| crystal | space group | method | remark | result | lab value |
|---|---|---|---|---|---|
| LaTi2Sn | #63 | r²SCAN | - | second-order elastic constant C11 99.6 GPa; second-order elastic constant C12 60.0 GPa; second-order elastic constant C13 53.3 GPa; second-order elastic constant C22 98.1 GPa; second-order elastic constant C23 61.9 GPa; second-order elastic constant C33 104 GPa | - |
| MnGe(BO3)2 | #148 | r²SCAN+U | - | second-order elastic constant C11 387 GPa; second-order elastic constant C12 124 GPa; second-order elastic constant C13 91.0 GPa; second-order elastic constant C33 207 GPa; second-order elastic constant C44 56.9 GPa; second-order elastic constant C14 16.7 GPa | - |
| Sc3ZrZn4 | #123 | r²SCAN | - | second-order elastic constant C11 125 GPa; second-order elastic constant C12 68.8 GPa; second-order elastic constant C13 72.5 GPa; second-order elastic constant C33 124 GPa; second-order elastic constant C44 77.6 GPa; second-order elastic constant C66 74.2 GPa | - |
| m-Li2ZrO3 | - | r²SCAN | - | second-order elastic constant C44 51.0 GPa; second-order elastic constant C55 59.1 GPa; second-order elastic constant C66 60.3 GPa; second-order elastic constant C15 44.9 GPa; second-order elastic constant C25 -8.2 GPa; second-order elastic constant C35 16.3 GPa | - |
| PtTe2 | #63 | r²SCAN+rVV10 | - | second-order elastic constant C44 24.8 GPa; second-order elastic constant C55 27.7 GPa; second-order elastic constant C66 57.6 GPa | - |
| VPt | #123 | r²SCAN | - | second-order elastic constant C11 482 GPa; second-order elastic constant C12 28.9 GPa; second-order elastic constant C13 143 GPa; second-order elastic constant C33 413 GPa; second-order elastic constant C44 161 GPa; second-order elastic constant C66 65.4 GPa | - |
| austenitic Ni2FeGa | - | r²SCAN | - | second-order elastic constant C11 184 GPa; second-order elastic constant C12 186 GPa; second-order elastic constant C44 112 GPa | - |
| La2Pd4Sn3Si | #115 | r²SCAN | - | second-order elastic constant C11 151 GPa; second-order elastic constant C12 62.9 GPa; second-order elastic constant C13 95.5 GPa; second-order elastic constant C33 139 GPa; second-order elastic constant C66 22.9 GPa | - |
| La2RhPt | #38 | r²SCAN | - | second-order elastic constant C11 109 GPa; second-order elastic constant C12 79.6 GPa; second-order elastic constant C13 83.6 GPa; second-order elastic constant C22 122 GPa; second-order elastic constant C23 58.9 GPa; second-order elastic constant C33 106 GPa | - |
| CuSb3(PO4)6 | #146 | r²SCAN | - | second-order elastic constant C15 4.0 GPa | - |
| Mg2InVN4 | #31 | r²SCAN | - | second-order elastic constant C11 239 GPa; second-order elastic constant C12 111 GPa; second-order elastic constant C13 102 GPa; second-order elastic constant C22 229 GPa; second-order elastic constant C23 93.4 GPa; second-order elastic constant C33 212 GPa | - |
| Ca3Cu4Zn2 | #12 | r²SCAN | - | second-order elastic constant C44 31.7 GPa; second-order elastic constant C55 14.9 GPa; second-order elastic constant C66 18.7 GPa; second-order elastic constant C15 -5.0 GPa; second-order elastic constant C25 9.0 GPa; second-order elastic constant C35 1.8 GPa | - |
| Y5Zn | #12 | r²SCAN | - | second-order elastic constant C44 33.9 GPa; second-order elastic constant C55 24.4 GPa; second-order elastic constant C66 31.4 GPa; second-order elastic constant C15 -4.8 GPa; second-order elastic constant C25 -3.3 GPa; second-order elastic constant C35 8.3 GPa | - |
| Au4BiSb3 | #221 | r²SCAN | - | second-order elastic constant C11 175 GPa; second-order elastic constant C12 47.5 GPa; second-order elastic constant C44 7.3 GPa | - |
| NiPdS4 | C2/c | r²SCAN+rVV10 | - | second-order elastic constant C46 -1.7 GPa | - |
| CsLiN2H4S2O6 | #2 | r²SCAN | - | second-order elastic constant C24 2.6 GPa; second-order elastic constant C25 1.5 GPa; second-order elastic constant C26 2.1 GPa; second-order elastic constant C34 5.4 GPa; second-order elastic constant C35 -2.3 GPa; second-order elastic constant C36 2.4 GPa | - |
| Y4Mg5Ag | #12 | r²SCAN | - | second-order elastic constant C44 18.1 GPa; second-order elastic constant C55 35.8 GPa; second-order elastic constant C66 37.9 GPa; second-order elastic constant C15 13.8 GPa; second-order elastic constant C25 -8.8 GPa; second-order elastic constant C35 -4.3 GPa | - |
| Sc3ZrP4 | #65 | r²SCAN | - | second-order elastic constant C11 210 GPa; second-order elastic constant C12 40.6 GPa; second-order elastic constant C13 85.9 GPa; second-order elastic constant C22 258 GPa; second-order elastic constant C23 40.1 GPa; second-order elastic constant C33 212 GPa | - |
| (NH4)2Zn2P6O18·8H2O | #2 | r²SCAN+rVV10 | - | second-order elastic constant C24 6.2 GPa; second-order elastic constant C25 0.7 GPa; second-order elastic constant C26 -4.6 GPa; second-order elastic constant C34 -0.8 GPa; second-order elastic constant C35 -0.4 GPa; second-order elastic constant C36 3.1 GPa | - |
| Bi2ScInO6 | #146 | r²SCAN | - | second-order elastic constant C15 3.3 GPa | - |
| BaSn2O3 | Imma | r²SCAN | - | second-order elastic constant C11 76.2 GPa; second-order elastic constant C12 35.6 GPa; second-order elastic constant C13 33.4 GPa; second-order elastic constant C22 80.6 GPa; second-order elastic constant C23 23.8 GPa; second-order elastic constant C33 32.1 GPa | - |
| Mg4Pt2In3 | #12 | r²SCAN | - | second-order elastic constant C11 112 GPa; second-order elastic constant C12 56.6 GPa; second-order elastic constant C13 34.9 GPa; second-order elastic constant C22 147 GPa; second-order elastic constant C23 61.8 GPa; second-order elastic constant C33 113 GPa | - |
| Ag2SiS3 | #9 | r²SCAN | - | second-order elastic constant C46 -3.8 GPa | - |
| Ba2MgGa | #63 | r²SCAN | - | second-order elastic constant C44 20.9 GPa; second-order elastic constant C55 7.4 GPa; second-order elastic constant C66 11.0 GPa | - |
| Mg6SeS5 | #12 | r²SCAN | - | second-order elastic constant C44 53.5 GPa; second-order elastic constant C55 53.6 GPa; second-order elastic constant C66 55.5 GPa; second-order elastic constant C15 3.1 GPa; second-order elastic constant C25 -3.2 GPa; second-order elastic constant C35 0.0 GPa | - |
| VO(PO4) | C2/m | r²SCAN+rVV10 | elastically unstable | second-order elastic constant C44 60.8 GPa; second-order elastic constant C55 39.3 GPa; second-order elastic constant C66 -11.5 GPa; second-order elastic constant C15 -15.3 GPa; second-order elastic constant C25 -12.6 GPa; second-order elastic constant C35 -47.6 GPa | - |
| cubic BAs | #216 | r²SCAN | - | second-order elastic constant C11 289 GPa; second-order elastic constant C12 67.1 GPa; second-order elastic constant C44 157 GPa | C11 = 285 GPa (cubic, single crystal, 298 K), C12 = 76 GPa (single crystal, 295 K, picosecond interferometry), C44 = 149 GPa (cubic, single crystal, 298 K) |
| MnPt2Al4 | #166 | r²SCAN | - | second-order elastic constant C11 268 GPa; second-order elastic constant C12 118 GPa; second-order elastic constant C13 76.4 GPa; second-order elastic constant C33 274 GPa; second-order elastic constant C44 65.6 GPa; second-order elastic constant C14 -21.1 GPa | - |
| NdVGe3 | #194 | r²SCAN | - | second-order elastic constant C11 199 GPa; second-order elastic constant C12 67.9 GPa; second-order elastic constant C13 44.2 GPa; second-order elastic constant C33 150 GPa; second-order elastic constant C44 64.6 GPa | - |
| Hg3CdSe4 | #31 | r²SCAN+rVV10 | - | second-order elastic constant C11 70.4 GPa; second-order elastic constant C12 47.0 GPa; second-order elastic constant C13 39.3 GPa; second-order elastic constant C22 69.0 GPa; second-order elastic constant C23 39.0 GPa; second-order elastic constant C33 82.5 GPa | - |
| Ca2Ni | #62 | r²SCAN+rVV10 | - | second-order elastic constant C11 39.0 GPa; second-order elastic constant C12 17.8 GPa; second-order elastic constant C13 14.6 GPa; second-order elastic constant C22 56.8 GPa; second-order elastic constant C23 13.3 GPa; second-order elastic constant C33 48.4 GPa | - |
| V2Mn3Al | #65 | r²SCAN | - | second-order elastic constant C11 234 GPa; second-order elastic constant C12 7.7 GPa; second-order elastic constant C13 61.8 GPa; second-order elastic constant C22 238 GPa; second-order elastic constant C23 65.5 GPa; second-order elastic constant C33 176 GPa | - |